compound; symmetry; system; functional; remark; result; experimental value
Ti6MoCo5; Immm; -; SevenNet-0 (machine-learned potential); -; "G_Hill 31.76 GPa; Young's modulus E in the Hill approximation 89.88 GPa; ν_H 0.415; longitudinal acoustic velocity (polycrystalline average) 5.626 km/s; transverse wave speed c_T in a polycrystalline solid 2.145 km/s; Debye temperature (elastic) 303.6 K"; -
BN(0001) (layered boron nitride type)/In(101) interface; -; -; r2SCAN+rVV10 with HSE06 band edges; -; Schottky barrier height for electrons 2.64 eV; -
Ba₃FSi; C2/m; -; r2SCAN+rVV10; -; "Ba 5d projected DOS at the Fermi level (states/eV per Ba atom) 0.40; Si 3p projected DOS at the Fermi level (states/eV per Si atom) 0.13; F 2p projected DOS at the Fermi level (states/eV per F atom) 0.012"; -
Ba₂Cd₂Cu₂S₅; C2/m; N(S), lattice site 4i, frac. coords [0.13, 0, 0.44]; HSE06 hybrid DFT; -; "(0/-) thermodynamic transition level above the valence band edge 0.64 eV; (0/-) thermodynamic transition level below the conduction band edge 1.55 eV"; -
Am₂Ge₂O₇; Fd3̄m; -; r2SCAN meta-GGA; -; "theoretical minimum vertical gap between the valence and conduction bands 0.39 eV; theoretical band-gap energy (incl. SOC) 0.24 eV"; -
scandium(III) sulfide; P3̄m1; -; HSE06 hybrid DFT; -; "theoretical minimum vertical gap between the valence and conduction bands 3.32 eV; theoretical band-gap energy (incl. SOC) 2.51 eV"; Sc2S3 (Fddd): band gap = 2.8 eV
BiLi₄NiO₆; C2; -; r2SCAN+U; -; "DOS effective mass m_d* of the conduction band 5.4 m0; effective conduction band density of states (300 K) 3.2e+20 per cm³; energy of the next same-spin conduction band above the lowest conduction band 1.29 eV; effective mass (holes) 4.5 m0; hole density-of-states effective mass 4.4 m0; N_v at room temperature 2.3e+20 per cm³"; -
In3AlSb2As2; R3m; +1.2% biaxial strain in the (0001) plane; HSE06 hybrid DFT; -; V/N 30.7 Å3/atom; -
CrO₆PdSb; P4₂nm; for T = 600 K; r2SCAN+U; -; "frequency ω at which the normalized cumulative κ_L of 100 nm grains reaches 50% 119 1/cm; frequency ω at which the normalized cumulative κ_L of 100 nm grains reaches 90% 266 1/cm"; -
C₈H₇N₃S₂; P2₁2₁2₁; -; r2SCAN+rVV10; -; theoretical energy gap 2.24 eV; -
Y2Ag2Ge3; Cmcm; -; r2SCAN meta-GGA; -; g(E_F) 0.24 per eV per atom; -
AgRb₂S₈Sn₃; R3m; -; r2SCAN+rVV10; -; Fermi-level DOS including spin-orbit effects 0.14 per eV per atom; -
NbS3-I; P-1; -1.6% biaxial strain in the (001) plane; rev-vdW-DF2; -; V/N 18.6 Å3/atom; -
perovskite O₃TiY; -; -; DFT (PBEsol); -; heat of formation -3.31 eV per atom; -
tin ditelluride; Ibam; -; r2SCAN+rVV10; -; "energy above hull (E_hull) 101 meV per atom; cohesive energy E_c 2.92 eV per atom; density 5.27 g/cc; E_form (SOC) -0.094 eV per atom"; -
tungsten dioxide; Pbcn; with the lattice vectors of SnO₂; r2SCAN meta-GGA; -; electronic density of states near the Fermi level (within about 0.4 eV) 0.387 states/eV per atom; -
B₁₂Cr₂Nd₃W; Cmmm; (133) facet; r2SCAN meta-GGA; -; work function 3.74 eV; -
AgCr₂Pt₉; P4/mmm; -; r2SCAN+SOC; -; "Cr orbital magnetic moment (spin quantization axis along c) 0.092 Bohr magnetons; orbital moment μ_L of Cr with magnetisation parallel to [110] 0.098 Bohr magnetons"; -
B₆Be₅Li₈O₁₈; P1̄; -; r2SCAN meta-GGA; -; "hole effective mass at 4° from the a* axis 7.4 m0; hole mass m_h at 5° off the b-axis 39 m0"; -
F₈Sb₂Zn; C2/m; -; r2SCAN+rVV10 and r2SCAN; -; "electron Fröhlich parameter α_e 5.09; E_b (electron polaron) 258 meV; hole Fröhlich parameter α_h 6.60; mean energy of the longitudinal polar phonons 47 meV"; -
MgRhGe; I4/mmm; -; r2SCAN meta-GGA; -; "nearest-neighbour bond length d(Rh–Ge) 2.54 angstrom; nearest-neighbour bond length d(Mg–Rh) 2.74 angstrom"; -
C11H7Co2N3O7; P-1; -; r2SCAN+rVV10; -; electron effective mass at 3° from [011̄] 35 m0; -
aluminum selenate; R3̄; -; r2SCAN meta-GGA; without LO-TO splitting; maximum zone-center phonon frequency (no LO-TO splitting) 1035 1/cm; -
In₂MoO₆; P4₂/mnm; V(O), Wyckoff 4f, x = 0.28, y = 0.28, z = 0; r2SCAN with HSE06 band edges; further charges may be stable; "zero-phonon energy for hole capture at a centre of charge +1 2.00 eV; Franck-Condon shift d_FC for capture of a hole by a center of charge +1 0.66 eV; avg. phonon energy (h⁺ capture at q = +1) 79 meV; Huang–Rhys factor S (lower bound, hole capture, q = +1) 8.3; crossing-point barrier for nonradiative multiphonon hole capture by the center in charge state +1 0.69 eV; PL peak position for radiative hole capture by the +1 charge state 1.35 eV"; -
In₃Pd₁₂Zr; P4/mmm; -; r2SCAN meta-GGA; -; "11 component of the elastic stiffness tensor in Voigt notation 202 GPa; 12 component of the elastic stiffness tensor in Voigt notation 150 GPa; 13 component of the elastic stiffness tensor in Voigt notation 145 GPa; 33 component of the elastic stiffness tensor in Voigt notation 198 GPa; 44 component of the elastic stiffness tensor in Voigt notation 79.7 GPa; 66 component of the elastic stiffness tensor in Voigt notation 79.2 GPa"; -
GeO₈Zr₃; I4̄2m; Nb(Zr), position 2a, x/a = 0, y/b = 0, z/c = 0; HSE06 hybrid DFT; -; "zero-phonon energy for hole capture at a centre of charge 0 3.17 eV; Franck-Condon shift d_FC for capture of a hole by a center of charge 0 0.85 eV; avg. phonon energy (h⁺ capture at q = 0) 75 meV; Huang–Rhys factor S (lower bound, hole capture, q = 0) 11.4; crossing-point barrier for nonradiative multiphonon hole capture by the center in charge state 0 1.58 eV; PL peak position for radiative hole capture by the 0 charge state 2.32 eV"; -
amorphous cobalt-silicon-boron (82 at.% Co, 6 at.% Si and 12 at.% B); -; -; r2SCAN meta-GGA; a learned potential made the glass; "constant-volume specific heat (harmonic approximation, 500 K) 0.463 J g⁻¹ K⁻¹; constant-volume specific heat (harmonic approximation, 600 K) 0.470 J g⁻¹ K⁻¹"; -
B₂NP; I4̄2d; -; r2SCAN meta-GGA; -; heat of formation -0.46 eV per atom; -
L21 GeMnRh₂; -; -; r2SCAN+rVV10; -; length of lattice vector a 6.016 angstrom; a = 6.04 Å (L2_1 Heusler, X-ray powder diffraction)
monazite-type LaPO₄(001)/Cr(110) interface; -; -; r2SCAN+rVV10 with HSE06 band edges; -; Schottky barrier height for electrons 2.83 eV; -
Ti2VO6; P42/mnm; -; Meep, on r2SCAN+U with the gap of HSE06; -; "248 nm extinction ratio as a wire-grid polarizer 36.6 dB; wire-grid polarizer transmittance at 248 nm 38 %"; -
Au₂CaO₄; I4₁/a; -; DFT (PBEsol); -; V/N 12.8 Å3/atom; volume = 12.86 Å³/atom (diffraction)